First-principles data

r2SCAN+rVV10 gives Ag₂AsSe₃ (Imm2) an elastic stiffness C44 of 13.9 GPa, an elastic stiffness C55 of 10.2 GPa and an elastic stiffness C66 of 1.0 GPa.
DFT-r2SCAN gives Mg₂ScSbO₆ (R3) a CBM effective mass of 0.55 mₑ.
r2SCAN+U and HSE06 predicts that monoclinic CuMnO₂ has an ε_s of 9.5.
r2SCAN+U gives CrO(PO4) (Pnma) an RMS atomic displacement (Cr, a axis, 298 K) of 0.091 Å, a square root of the b-axis mean-square displacement of Cr at 298 K of 0.070 Å, a r.m.s. amplitude of thermal vibration of Cr along the c-axis at T = 298 K of 0.088 Å, an RMS atomic displacement (P, a axis, 298 K) of 0.094 Å, a square root of the b-axis mean-square displacement of P at 298 K of 0.063 Å and a r.m.s. amplitude of thermal vibration of P along the c-axis at T = 298 K of 0.077 Å.
HISS gives a (010)-oriented surface of GaAl₃P₂Sb₂ (Cm) (8.2-Å-thick slab) a theoretical minimum vertical band gap of 2.103 eV.
DFT-HSE06 gives CaScTaIr₂ (I4̄m2) an electronic density of states near the Fermi level (within about 0.2 eV) of 0.527 states/eV per atom.
r2SCAN+rVV10 predicts that SrCaZnSbP (Cmc21) (at 300 K) has a κ_ph ∥ a of 2.8 W m⁻¹ K⁻¹, a κ_L,b of 1.2 W m⁻¹ K⁻¹ and a lattice thermal conductivity along the c axis of 1.5 W m⁻¹ K⁻¹.
DFT-PBEsol gives neutral Hg on the Te site (site 3 of 3) in Hg₇STe₆ (I4̄m2) (28 atoms per supercell) (remark: doubtful: the moment doesn't fit the electron count, so bands are partly filled on this k-mesh) a total spin magnetic moment of the cell of 0.760 Bohr magnetons and a highest spin moment of any atom of 0.049 Bohr magnetons.
DFT-r2SCAN gives MgSO₄ (Cmcm) a lattice parameter a of 5.171 Å, a unit-cell parameter b of 7.875 Å, a c-axis lattice parameter of 6.426 Å, a mass per unit volume of 3.055 g/cm³, an average distance from each atom to its closest neighbor of 1.558 Å and a shortest Mg nearest-neighbor distance of 2.003 Å. Experimentally, it has a = 5.169, b = 7.868, c = 6.467 Å (4 K, diffraction, on the paper's own axes) and a density of 2.96 g/cm³ (orthorhombic).
DFT-r2SCAN gives Y₂Pt₆Sn (C2/m) an Y 4d contribution to N(E_F) in states per eV per Y atom of 0.31, a Pt 5d contribution to N(E_F) in states per eV per Pt atom of 0.28, a Sn 5s contribution to N(E_F) in states per eV per Sn atom of 0.085 and a Sn 5p contribution to N(E_F) in states per eV per Sn atom of 0.29.
EAM (force field) gives L10 NiPd a min. optical phonon freq. at Γ (imag. as negative) of 167.2 cm^-1.
DFT-r2SCAN predicts that SrAgF₅ (C2/c) has an E above hull of 72 meV per atom, a cohesive energy (E_coh) of 3.74 eV/atom and a mass per unit volume of 3.95 g/cm³.
DFT-r2SCAN gives a (201)-oriented surface of LiY₂Si₂ (P4/mbm) a surface energy σ of 1.15 J/m^2.
r2SCAN+rVV10 predicts that CsTaI6 (C2/c) has an incompressibility of 14 GPa.
r2SCAN+U predicts that Ag₂CrF₅ (Immm) has a conduction-band density-of-states effective mass of 0.63 mₑ, a N_c at 300 K of 1.3e+19 cm⁻³, an energy offset of the next same-spin conduction band of 0.84 eV, a m_h of 3.9 mₑ, a density of states effective mass of holes of 5.8 mₑ and an effective valence band density of states (300 K) of 3.5e+20 cm⁻³.
DFT-HSE06 gives La₂AgInSe₅ (Cmc2₁) a theoretical band gap of 1.63 eV.
r2SCAN+SOC gives p-type transport in K₂AgVS₄ (Fddd) a maximum PF/τ at 300 K of 9.7 ×10¹⁰ W/(m K² s), a maximum PF/τ at 600 K of 24 ×10¹⁰ W/(m K² s) and a maximum PF/τ at 900 K of 37 ×10¹⁰ W/(m K² s).
DFT-r2SCAN predicts that Ti₂Au₃ (C2/m) has an electronic density of states near the Fermi level (within about 0.2 eV) of 0.733 states/eV per atom, a spin polarisation near the Fermi level of 18.47 % and a highest spin moment of any atom of 0.964 Bohr magnetons.
r2SCAN+rVV10 with HSE06 band edges gives interstitial Al in MgAl2S4 (R-3m) (in the growth that favours it most) (remark: further charges may be stable) a defect formation energy at the valence band maximum (q = +3) of -2.39 eV, a defect formation energy at the valence band maximum (q = +2) of -1.41 eV and a defect formation energy at the valence band maximum (q = +1) of -0.27 eV.
r2SCAN+rVV10 gives C₄H₄BrCsN₂O₃ (P2₁/c) an RMS atomic displacement (Cs, a axis, 298 K) of 0.149 Å, a square root of the b-axis mean-square displacement of Cs at 298 K of 0.143 Å, a r.m.s. amplitude of thermal vibration of Cs along the c-axis at T = 298 K of 0.155 Å, an RMS atomic displacement (C, a axis, 298 K) of 0.138 Å, a square root of the b-axis mean-square displacement of C at 298 K of 0.146 Å and a r.m.s. amplitude of thermal vibration of C along the c-axis at T = 298 K of 0.150 Å.
r2SCAN+SOC gives conduction electrons in chalcopyrite-type ZnSnSb₂ (remark: The undoped crystal's own electrons and holes change the coefficient by 10 μV/K or more up to 10¹⁹ per cm³ at 600 K and up to 10¹⁹ at 900 K, and the second set's often at heavier doping and lower temperature too. Those values hang on the gap, and on giving electrons and holes the same relaxation time. r2SCAN usually makes a gap too narrow) a Seebeck coefficient at 900 K and a carrier concentration of 1e+18 cm⁻³ of -117 μV K⁻¹, a Seebeck coefficient at 900 K and a carrier concentration of 1e+19 cm⁻³ of -183 μV K⁻¹ and a Seebeck coefficient at 900 K and a carrier concentration of 1e+20 cm⁻³ of -201 μV K⁻¹.
Boltzmann equation in r2SCAN predicts that HgZrS₂ (R3̄m) (temperature: 300) has a mode-averaged phonon linewidth normalized by frequency at 300 K in r2SCAN with van der Waals corrections of 24.0 %.
DFT-r2SCAN predicts that a neutral Ir vacancy in Bi2IrO6 (Pc) (Ir-rich) has a defect formation energy (no ionic relaxation) of 9.37 eV and a change in total magnetization of 0.8 Bohr magnetons.
DFT-HSE06 gives MgPuCl6 (C2/m) a theoretical direct gap E_g^dir of 2.65 eV.